With r²SCAN+rVV10, we obtain for Nb2PdS6 [C2/m] an imaginary part of the interband dielectric function at 0.5 eV of 2.2, an imaginary part of the interband dielectric function at 0.75 eV of 4.5, an imaginary part of the interband dielectric function at 1 eV of 5.7, an imaginary part of the interband dielectric function at 1.25 eV of 5.3, an imaginary part of the interband dielectric function at 1.5 eV of 4.6 and an imaginary part of the interband dielectric function at 2 eV of 7.0.
Calculations on Ti4TaCo3 [P4/mmm] with DFT-PBEsol yield a compression modulus of 185 GPa.
Calculations on AgCdInSe3 [I-42d] with r²SCAN+rVV10 yield a compression modulus of 54 GPa.
With r²SCAN+rVV10, we obtain for Mn(C3H6O)2(SCN)2 [P-1] a volume per atom of 11.3 Å3/atom. Experiment gives it a volume of 12.28 Å³/atom (298 K, diffraction).
With DFT-r2SCAN, we obtain for HfTi2Ni4Sb4 [I-42m] a powder d_eff of 50.5 pm/V, a largest second-harmonic generation d coefficient for all-parallel polarisations of 69.1 pm/V and a Miller δ of 0.008 pm/V.
Calculations on W2MoSe4S2 [P3m1] with DFT-HSE06 yield a calculated band gap Eg of 0.72 eV.
With DFT-r2SCAN, we obtain for Fe2IrPt [I4/mmm] a worst-axis ρ0λ of 17.7 ×10⁻¹⁶ Ω m².
With r²SCAN+rVV10 shifted to the HSE06 gap, we obtain for FrTiPo2 [C2/c] a RI (long-wavelength limit) of 2.46, an ε_inf of 6.06, an index of refraction at 589 nm of 3.00, a static electronic birefringence of 0.380, a birefringence value (Δn) at λ = 589 nm of 1.166 and an absorption threshold for vertical transitions at α = 1 μm⁻¹ of 2.01 eV.
With r²SCAN+rVV10, we obtain for Fe2P-type Pd2Si(0001)/antifluorite K2Te(111) (remark: this method failed a lab check: work of separation) an ideal work of separation of 0.63 J m-2.
With r²SCAN+rVV10, we obtain for C12H7Br3O [P-1] a mean atoms-in-molecules (AIM) basin volume for C of 10.6 Å3, a mean atoms-in-molecules (AIM) basin volume for H of 6.7 Å3, a mean atoms-in-molecules (AIM) basin volume for O of 14.0 Å3 and a mean atoms-in-molecules (AIM) basin volume for Br of 35.7 Å3.
With r²SCAN+rVV10, we obtain for C20H16Br2 [P-1] an electron effective mass along an axis tilted 9 degrees from [01−1] of 0.72 m_0, an effective electron mass at 21° to the b* axis of 3.2 m_0 and an electron effective mass at 7° from the normal to the bc plane of 11 m_0.
With r²SCAN+rVV10 shifted to the HSE06 gap, we obtain for C7H2BrF4NO [P-1] a real part of the refractive index at 589 nm with the electric field 42° off the a axis of 1.49, an index of refraction at 27° to the b-axis for a wavelength of 589 nm of 1.87 and a principal refractive index at 589 nm (axis inclined 26° to c) of 2.36.